First-principles data

- SnSr$_2$O$_2$SeS in Cm, +1% biaxial strain in the (100) plane: PBEsol static relative permittivity 19
- trirutile cobalt tantalate: revPBE static relative permittivity 41 [expt.: static permittivity 29 (ceramic, at microwave frequency)]
- CdSrOTe in P6$_3$mc, on the lattice of SrZnOTe: PBEsol static relative permittivity 11
- barium hexafluoroplatinate in R$\bar{3}$: r2SCAN static relative permittivity 7
- KBaHgAs in F-43m: PBEsol (remark: doubtful) static relative permittivity 40
- Ca$_3$CoSe$_4$O$_{12}$ in I4$_1$/a: r2SCAN+U and HSE06 static relative permittivity 8
- Zn$_2$CdMg$_2$Te$_5$ in I$\bar{4}$m2: r2SCAN+D4 static relative permittivity 9
- BaBi3Fe3TiO12 in R3: r2SCAN+U and HSE06 static relative permittivity 43 [expt.: Bi0.75Ba0.25Fe0.75Ti0.25O3 (alloy): static permittivity 557 (ceramic, doped with 0.1 wt% MnO2)]
- LuHOSe in P21/m: r2SCAN+D3(BJ) static relative permittivity 13
- CdHgTe$_2$ in P$\bar{4}$m2: r2SCAN and r2SCAN+rVV10 static relative permittivity 17
- GaAlSe$_5$ in I$\bar{4}$: PBEsol static relative permittivity 21
- K2Hf3O6(O2) in Pmmn: r2SCAN0 static relative permittivity 9
- MgZnBe2Se4 in I-4: r2SCAN+D3(BJ)-ATM static relative permittivity 8
- Mg4P2O in I4/mmm: PBEsol static relative permittivity 32
- TiYO$_3$ in Cc: r2SCAN+U and HSE06 static relative permittivity 21 [expt.: TiYO3 (orthorhombic GdFeO3-type perovskite, Pnma): static permittivity 13.6 (single crystal, along a, 25 K, far-infrared spectroscopic ellipsometry)]
- InGaF6 in R-3: PBEsol static relative permittivity 6
- Mn2SnS4 in Cmmm: r2SCAN and PBEsol+U static relative permittivity 18
- CsRbI$_2$O$_6$ in Pm: PBEsol static relative permittivity 8
- TiPb$_9$O$_{11}$ in P4: r2SCAN and r2SCAN+rVV10 static relative permittivity 22
- C2H5N3NaO4PS in P-1: r2SCAN and r2SCAN+rVV10 static relative permittivity 5
- tricalcium aluminate in I4/mmm, at 6 GPa: r2SCAN static relative permittivity 14 [expt.: Ca3Al2O6 (Pa-3) at ambient pressure: static permittivity 14.5 (ceramic, microwave frequency, sintered at 1425 C)]
- ScLu$_3$O$_6$ in R$\bar{3}$: r2SCAN static relative permittivity 13
- rubidium tetrafluoroaluminate in P4/mmm: r2SCAN static relative permittivity 7
- Y2Se3 in C2/m: PBEsol static relative permittivity 18
- CdCu$_2$GeSe$_3$S in Cm: r2SCAN static relative permittivity 14
- In2Te2S in I41md: r2SCAN and r2SCAN+rVV10 static relative permittivity 9
- SnSr$_4$O$_6$ in R$\bar{3}$c: r2SCAN static relative permittivity 15
- CdIn2SiO6 in R3, +0.75% biaxial strain in the (0001) plane: r2SCAN static relative permittivity 14
- CdMgSi$_2$S$_6$ in R3: r2SCAN static relative permittivity 16
- Zn2SnO4 in Cmmm: r2SCAN static relative permittivity 20
- BeGeSb$_2$ in I$\bar{4}$2d: r2SCAN and r2SCAN+rVV10 static relative permittivity 15
- CrBa$_2$O$_4$ in Pnma: r2SCAN+U and HSE06 (remark: has imaginary modes) static relative permittivity 22